Computed values

Compound  Symmetry  Case  experiment  Theory  Computed band gap [eV]
ScBi₂Se₄  #166  -  -  HISS  0.0
Tl₂RaGeTe₄  #14  -  -  r²SCAN  1.3
NiV2O4(SeO3)2  P-1  -  -  HSE06  3.2
RbBiCl₄  #15  -  -  HSE06  4.5
Ca₃CrTa₃N₈  #166  -  -  HSE06  1.2
2H-WSe2  P63/mmc  -  band gap = 1.2 eV (2H)  HSE06 with spin-orbit coupling  1.4
TaNb3Se2  P4mm  -3% biaxial strain in the (001) plane  -  HSE06+D3(BJ)  0.0
Sr₃CaCl₄F₄  #99  -  -  HSE06  7.2
GaSb₃O₆  #36  -  -  HSE06  4.1
dilithium tungstate (Li₂WO₄)  #227  -  Li2WO4 (R-3): optical gap = 3.5 eV (indirect-transition Tauc fit, Kubelka-Munk Tauc plot)  HSE06  6.5
Be35IrO36  P3m1  -  -  HSE06  3.3
NaPdAuO₄  #74  -  -  HSE06  1.4
Lu2Hf2O7  C2/m  -  -  HSE06  5.8
PbGaO(BO₃)  #62  -  -  HSE06  4.4
Mg2(BO3)(OH)  Pnma  -  -  HSE06  6.5
Sc₂GeAt₂  #166  (0001) in-plane biaxial strain of -2%  -  rev-vdW-DF2  0.0
Sr2Pb2SiGe  Imma  on the lattice of Sr2Ca2SiGe  -  HSE06  0.0
Zr₃Pd₃Bi₄  #220  -  -  HSE06  0.8
pyrite-type plumbic oxide  -  -  PbO2 (β, P42/mnm): optical gap = 1.7 eV  HSE06  0.0
AgGeIO₆  #149  -  -  r2SCAN+rVV10  0.5
K2PdO2  Immm  -  -  DD-r2SCANH with spin-orbit coupling  4.3
Au₂In₂Sn  #63  -  -  HSE06  0.0
MnSnTeO₆  #150  -  -  HSE06  2.0
TiGeO4  Cmmm  -  -  DD-RSH-CAM with spin-orbit coupling  3.9
Pu3Br3F5  P-62m  -  -  r2SCAN+rVV10  0.0
VF5  Pnma  -  -  HSE06  4.8
GaSiSe  #166  -  -  HSE06  1.6
ordered InAs₀.₅P₀.₅  #123  3/3 superlattice  -  HSE06  0.0
CsRb₂MnO₄  #82  using the CsRb₂ReO₄ cell parameters  -  HISS  4.5
Y₂Ni₃ZnGe₄  #115  external pressure of 16 GPa  -  HSE06  0.0
NiFe₂Te₂  #72  -  -  HSE06  0.4
magnesium chromate(VI) (MgCrO₄)  #63  -  -  r²SCAN  2.7